Calculated properties

* AgIn (C2/m, no. 12): r2SCAN field gradient Vzz (Ag) 3.42 ×10²¹ V/m², field gradient's asymmetry (Ag) 0.59, field gradient Vzz (In) 12.4 ×10²¹ V/m², field gradient's asymmetry (In) 0.36, quadrupole coupling size (In) 231 MHz, highest NQR line (In) 38.1 MHz
* amorphous silicon strontium oxide (Si₀.₉₂Sr₀.₀₈O₁.₉₂): r2SCAN+rVV10 (remark: a learned potential made the glass) Cahill-Pohl minimum thermal conductivity at 300 K 0.98 W/(m K), Cahill-Pohl minimum thermal conductivity at high temperature 1.1 W/(m K), longitudinal speed of sound 5.62 km/s, transverse speed of sound 3.32 km/s
* monoclinic Eu₂SiO₄: r2SCAN other spins edge below the valence band top 4.56 eV, other spins edge above the conduction band bottom 0.55 eV
* YBiO3 (Pnma): HSE06 theoretical least direct gap 3.94 eV, theoretical band gap with spin-orbit coupling 3.56 eV, theoretical least direct gap with spin-orbit coupling 3.56 eV [experimental value: YBiO3 (defective fluorite-type cubic, Fm-3m): smallest direct gap = 3.6 eV (film, spectroscopic ellipsometry and optical transmission)]
* Pt₇GaGe₂Bi₂ (I4/mmm, no. 139): r2SCAN electrons per atom (filled shells, Pt 5d) 9.0, band centre from the Fermi level (filled shells, Pt 5d) -3.25 eV, electrons per atom (filled shells, Ga 4s) 1.2, band centre from the Fermi level (filled shells, Ga 4s) -6.95 eV, electrons per atom (filled shells, Ga 4p) 2.2, band centre from the Fermi level (filled shells, Ga 4p) -4.55 eV
* SrPb2MgCl8 (P2/m): r2SCAN+rVV10 energy above hull 77 meV/atom, cohesive energy 3.65 eV/atom, density 3.89 g/cm³, formation energy with spin-orbit coupling -1.891 eV/atom
* Ca₃CoC₄ (C2/m, no. 12): r2SCAN elastic constant (C11) 167 GPa, elastic constant (C12) 15.7 GPa, elastic constant (C13) 71.9 GPa, elastic constant (C22) 124 GPa, elastic constant (C23) 38.9 GPa, elastic constant (C33) 116 GPa
* Li₂Co₂NiRh₃ (P6̄m2, no. 187), double counting: fixed, kelvin: 600: PBEsol+DMFT at 600 K with a fixed double counting magnetic ions' share of the states at the poorer edge of the gap by DMFT, taken as 0 if there is no gap or a wide band sets it 0.00 %
* RbCeS₂ (R3̄m, no. 166), ε_[11̄00] = -1.2%, uniaxial: PBEsol (remark: without LO-TO splitting) highest zone-center phonon 245 cm-1
* ZrTiSe3Te (Cm), -3% biaxial strain in the (100) plane: TM density of states within about 0.2 eV of the Fermi level 0.249 states/eV per atom
* K₂TlScF₆ (R3̄, no. 148): r2SCAN energy above hull 23 meV/atom, cohesive energy 4.62 eV/atom, density 3.98 g/cm³, formation energy with spin-orbit coupling -3.294 eV/atom
* ErCo2B2 (I4/mmm): r2SCAN shear modulus 121 GPa, Young's modulus 288 GPa
* Re₃P₄ (C2/m, no. 12): r2SCAN nearest neighbours (Re–P) 2.38 Å
* CuSbOSe (Aem2, no. 39): r2SCAN density 6.48 g/cm³
* film of tetragonal V₅Si₃(100) on trigonal Te(101̄0): r2SCAN+rVV10 shortest distance across 2.56 Å, interface dipole -0.951 eV
* PbMgSe₂ (Amm2, no. 38): r2SCAN+rVV10 (remark: doubtful) electron effective mass 0.16 m_e